DFT results

- Fe2Ni (C2/m): HSE12s calculated band gap 0.00 eV
- AuSbO₂ (P2₁/m): r²SCAN mean electron mass 0.60 m_e
- K₂PdBr₂Cl₂ (Pmm2): r²SCAN+rVV10 electron density of states mass 1.3 m_e, effective density of conduction states at 300 K 3.7e+19 per cm³, distance to the next conduction band 4.45 eV, hole mass 4.2 m_e, hole density of states mass 6.7 m_e, effective density of valence states at 300 K 4.3e+20 per cm³
- Ti5B6 (Cmmm): r²SCAN energy of formation -0.95 eV/atom
- InGa₃BP₅ (R3m): PBEsol volume 19.4 Å³/atom
- Mg7Ga5 (C2/m): r²SCAN absorption of a small sphere in water (400 to 700 nm) 5.1 μm²/μm³, absorption of a small sphere in water (700 to 1350 nm) 1.3 μm²/μm³
- Cmcm ZrSi₂ (001) on P3̄m1 SrMg₂Bi₂ (101̄1): r²SCAN+rVV10 shortest distance across 2.73 Å, interface dipole 0.864 eV
- MgPd5Au2 (Pbam): r²SCAN states at the Fermi level 0.64 per eV per atom
- InSn2 (C2/m): r²SCAN states at the Fermi level per eV per atom of its element (In 5s) 0.13, states at the Fermi level per eV per atom of its element (In 5p) 0.29, states at the Fermi level per eV per atom of its element (Sn 5s) 0.082, states at the Fermi level per eV per atom of its element (Sn 5p) 0.43
- Fe-Pd-Pt compound FePdPt₆ (P4/mmm): r²SCAN log moment slope with log volume 1.03, hydrostatic bulk modulus 247 GPa
- Ba-Rh-Al compound BaRhAl₉ (P6₃/mmc): r²SCAN interband ε2 (3 eV) 18, interband ε2 (5 eV) 5.2
- YbIn2Sb2 (P-3m1): LDA (VWN) calculated band gap 0.00 eV
- Sc3Ga2 (I4/mcm): r²SCAN magnetisation 0.030 T, spin polarisation at Fermi level 26 %
- BaFe₂F₇ (barium iron fluoride) (P1̄): HSE06 sizes of the largest moments within atomic spheres (Fe) 4.05 μB, sizes of the largest moments within atomic spheres (F) 0.12 μB
- LaScO3/AgTa0.5Nb0.5O3 on PbTiO3(001): a dielectric-dependent hybrid + SOC hole barrier from the first layer into the second -0.635 eV, calculated first layer's gap 6.212 eV, calculated second layer's gap 2.760 eV
- Zr6Ru7Al16 (Fm-3m): r²SCAN (remark: metallic, and in good metals electrons carry most of the heat) bulk over shear modulus 2.05, longitudinal sound speed 6.57 km/s, transverse sound speed 3.57 km/s, mean sound speed 3.98 km/s, Debye temperature 470 K, minimum lattice thermal conductivity 1.2 W/(m K)
- Ba-Zn-Ga compound BaZn₃Ga₄ (P4/mmm), neutral Ga vacancy defect, cell size N_atoms = 32: r²SCAN mean outward shift of the defect site's first shell of neighbours -0.433 Å, largest shift of a host atom 1.107 Å
- C₈H₁₂O₈Si (P4̄2₁c): r²SCAN+rVV10 shifted to the HSE06 gap refractive index at long wavelengths 1.54, electronic permittivity 2.37, refractive index at 589 nm 1.55, birefringence at long wavelengths 0.097, birefringence at 589 nm 0.102, Abbe number 67
- TaMoN (tantalum molybdenum nitride) (P4/nmm): PBEsol + SOC resistivity rise at 300 K 0.39 % per K, resistivity at 77 K 1.6 μΩ cm, resistivity of 8nm wire along best of three axes at 300 K 23 μΩ cm, current weighted mean free path at 300 K 16 nm, Drude lifetime at 300 K 14 fs, electronic thermal conductivity by Wiedemann Franz at 300 K 63 W/(m K)
- Ta2C (Pnma), (101) surface, ending in Ta over Ta and Ta: r²SCAN work function 3.86 eV
- tetradymite-type Sb₂SeTe₂: LDA volume 29.1 Å³/atom; vs experiment: volume 30.32 Å³/atom (302 K, diffraction)
- NdCoSi (neodymium cobalt silicide) (P4/nmm): r²SCAN interband ε2 (3 eV) 12, interband ε2 (5 eV) 9.6
- Hf-Ti-Rh compound Hf₃TiRh₄ (P4/mmm): r²SCAN mean Bader basin volume (Hf) 13.3 Å³, mean Bader basin volume (Ti) 9.7 Å³, mean Bader basin volume (Rh) 20.8 Å³
- Ba₂NiSbO₆ (Fm3̄m): r²SCAN+U log moment slope with log volume 2.58, hydrostatic bulk modulus 105 GPa
- Ru-Co compound RuCo₈ (I4/mmm): r²SCAN volume 11.3 Å³/atom
- In₂Al₃P₅ (indium aluminum phosphide) (I4̄m2): PET-OMAD-S (machine-learned potential) bulk modulus 75 GPa
- Sr4SbAsBr2 (I-4m2): SOGGA bulk modulus 30 GPa
- Y-Rh-Ga compound YRhGa (Pnma): r²SCAN mean on site force constant (Y) 101 N/m, mean on site force constant (Rh) 94 N/m, mean on site force constant (Ga) 102 N/m
- Mg-Ni-Ir compound Mg₄NiIr (P4/mmm): r²SCAN elastic constant (C11) 143 GPa, elastic constant (C12) 62.9 GPa, elastic constant (C13) 53.0 GPa, elastic constant (C33) 68.5 GPa, elastic constant (C44) 69.7 GPa, elastic constant (C66) 72.7 GPa
- Mn-Co-Ni compound Mn₄Co₃Ni (I4/mmm): PBEsol+DMFT largest lasting moment of a d shell in the paramagnet 3.361 μB, largest instantaneous moment of a d shell 3.558 μB
- Ca-Ir-Zn compound Ca₂Ir₃Zn (R3̄m): r²SCAN states at Fermi level with spin-orbit coupling 0.61 per eV per atom, cohesive energy with spin-orbit coupling 4.64 eV/atom
- AgZnVO₄ (silver zinc vanadium oxide) (I4̄), (100) plane strained biaxially by +1.6%: HSE06 calculated band gap 3.97 eV